Q: What does GGA-PBE give for L12 Al3Sc (+1.5% isotropic strain within the (001) plane)?
A: The lowest zone-centre optic mode frequency (negative when imaginary) is 216.6 cm^-1.

Task: estimate the GFN1-xTB (tight binding) result for titanium nitride (TiN) (uniaxial [110] strain of -2.4%).
Answer: lowest zone-centre optic mode frequency (negative when imaginary) 267.1 cm^-1

Q: What does GFN1-xTB (tight binding) give for α-Ti [P63/mmc]?
A: The lowest zone-centre optic mode frequency (negative when imaginary) is 152.0 cm^-1.

Q: What does r²SCAN give for hexagonal Na3P [P6_3/mmc] (-2% isotropic strain within the (0001) plane)?
A: The lowest zone-centre optic mode frequency (negative when imaginary) is 80.60 cm^-1.

Task: estimate the GGA-PBEsol result for SiZrCN [P4/mmm].
Answer: lowest zone-centre optic mode frequency (negative when imaginary) -279.6 cm^-1

Task: estimate the PET-OMAD-S (machine-learned potential) result for ordered Sc0.5In0.5N [P-4m2].
Answer: lowest zone-centre optic mode frequency (negative when imaginary) 154.8 cm^-1

Task: estimate the GGA-PBEsol result for magnesium zinc selenide (Mg6ZnSe7) [R-3m].
Answer: lowest zone-centre optic mode frequency (negative when imaginary) 39.45 cm^-1

Q: What does EAM (force field) give for the Co-Ni-Al compound Co2NiAl [P-6m2] (remark: doubtful: it relaxed to a cell whose proportions differ from the given one's by over 8%)?
A: The lowest zone-centre optic mode frequency (negative when imaginary) is 87.32 cm^-1.

Q: What does PBE+D3(BJ) give for MoSSe [P6_3mc] (+1.6% isotropic strain within the (0001) plane)?
A: The lowest zone-centre optic mode frequency (negative when imaginary) is 32.12 cm^-1.

Task: estimate the PET-OMat-S (machine-learned potential) result for TiGe3 [I4/mmm].
Answer: lowest zone-centre optic mode frequency (negative when imaginary) 13.50 cm^-1

Task: estimate the GGA-PBEsol result for rhombohedral TiBaO3 (uniaxial [0001] strain of -3%).
Answer: lowest zone-centre optic mode frequency (negative when imaginary) 119.9 cm^-1

Q: What does GGA-PBEsol give for calcite-type GaBO3 [R-3c]?
A: The lowest zone-centre optic mode frequency (negative when imaginary) is 214.7 cm^-1, the orientation-averaged phonon thermal conductivity at room temperature is 16.28 W/(m·K), the κph(300 K) perpendicular to the c axis is 16.07 W/(m·K), the c-axis κ_lat at room temperature is 16.70 W/(m·K) and the mean κ_lat of the monoisotopic crystal at room temperature is 16.55 W/(m·K).

Task: estimate the GGA-PBEsol result for cubic CdCsBr3.
Answer: lowest zone-centre optic mode frequency (negative when imaginary) 31.16 cm^-1

Task: estimate the PET-OMAD-S (machine-learned potential) result for δ-NbH2.
Answer: lowest zone-centre optic mode frequency (negative when imaginary) 1085 cm^-1

Q: What does AM05 give for mercury zinc sulfide (HgZn2S3) [P3m1]?
A: The lowest zone-centre optic mode frequency (negative when imaginary) is 36.89 cm^-1.

Task: estimate the LDA result for tantalum hafnium carbide (TaHfC2) [P4/mmm].
Answer: lowest zone-centre optic mode frequency (negative when imaginary) 165.5 cm^-1

Task: estimate the GGA-PBEsol result for w-BN [P6_3mc].
Answer: lowest zone-centre optic mode frequency (negative when imaginary) 468.5 cm^-1, orientation-averaged phonon thermal conductivity at room temperature 697.7 W/(m·K), κph(300 K) perpendicular to the c axis 711.2 W/(m·K), c-axis κ_lat at room temperature 670.6 W/(m·K) and mean κ_lat of the monoisotopic crystal at room temperature 1291 W/(m·K)
Measurements on BN (P63/mmc) find a thermal conductivity of 4.8 W/(m K) (along c, 295 K, time-domain thermoreflectance). Measurements on BN (cubic, F-43m) find a thermal conductivity of 748 W/(m K) (300 K). Measurements on BN (hexagonal, P63/mmc) find a thermal conductivity of 390 W/(m K) (in the basal plane, 298 K, bulk).

Q: What does GGA-PBE give for an ultrathin sheet of ordered HfS1.5Se0.5 (uniaxial strain εyy = +1.5%, y in-plane and ⊥ shortest lattice vector)?
A: The lowest zone-centre optic mode frequency (negative when imaginary) is 50.69 cm^-1.

Task: estimate the GGA-PBEsol result for AlBP2 [R3m].
Answer: lowest zone-centre optic mode frequency (negative when imaginary) 129.5 cm^-1, orientation-averaged phonon thermal conductivity at room temperature 61.45 W/(m·K), κph(300 K) perpendicular to the c axis 61.84 W/(m·K), c-axis κ_lat at room temperature 60.66 W/(m·K) and mean κ_lat of the monoisotopic crystal at room temperature 62.31 W/(m·K)

Task: estimate the CHGNet 0.3.0 (machine-learned potential) result for hcp Y [P63/mmc].
Answer: lowest zone-centre optic mode frequency (negative when imaginary) 46.48 cm^-1

Q: What does GFN1-xTB (tight binding) give for ordered Si0.5Ge0.5 [R-3m] (-1% isotropic strain within the (0001) plane)?
A: The lowest zone-centre optic mode frequency (negative when imaginary) is 68.60 cm^-1.

Task: estimate the PET-MAD-S 1.6 (machine-learned potential) result for hexagonal TaB2 (-3% biaxial strain parallel to (11-20), zero out-of-plane strain).
Answer: lowest zone-centre optic mode frequency (negative when imaginary) 441.6 cm^-1

Q: What does r²SCAN give for the Ir-Cu-Al compound IrCuAl [P3m1]?
A: The lowest zone-centre optic mode frequency (negative when imaginary) is 94.14 cm^-1, the phonon-limited in-plane resistivity ρab at room temperature is 16.45 μΩ-cm, the phonon contribution to the c-axis resistivity at room temperature is 18.14 μΩ-cm, the electron-phonon coupling constant λ is 0.464 and the mean free path le of conduction electrons at room temperature is 6.908 nm.

Q: What does PET-OMat-S (machine-learned potential) give for theta-TaN (uniaxial [1-100] strain of +2.25%)?
A: The lowest zone-centre optic mode frequency (negative when imaginary) is 478.6 cm^-1.